Laboratory data

composition & method & conventional cell volume [Å³] \\
\hline
Cs2NaErCl6 (Fm-3m, 40 atoms per cell, X-ray powder diffraction) & experiment & 1227 \\
SrNi12B6 (R-3m, hexagonal axes, 57 atoms per cell, diffraction) & experiment & 593.8 \\